Simulation summary

Formula & Symmetry & Method & Volume [Å³/atom] & measured \\
\hline
TiRuPtCu & Pmmm & SCAN+rVV10 & 13.5 & - \\
Cl₄CuLa & I4₁/amd & r2SCAN+rVV10 & 26.8 & - \\
In₃S₅Tl & C2/m & r²SCAN & 24.3 & volume 23.56 Å³/atom (diffraction) \\
ordered Sn₀.₂Ge₀.₇Si₀.₁ & Imm2 & PET-OMAD-S (machine-learned potential) & 24.7 & - \\
As₃GaNa₆ & P1̄ & r2SCAN+rVV10 & 24.0 & - \\
NiTa & Cmcm & PET-OMat-S (machine-learned potential) & 14.5 & - \\
Zr2TiRh3 & Immm & GGA-PBEsol & 16.6 & - \\
In₅La₄Y & P4/mmm & r²SCAN & 30.1 & - \\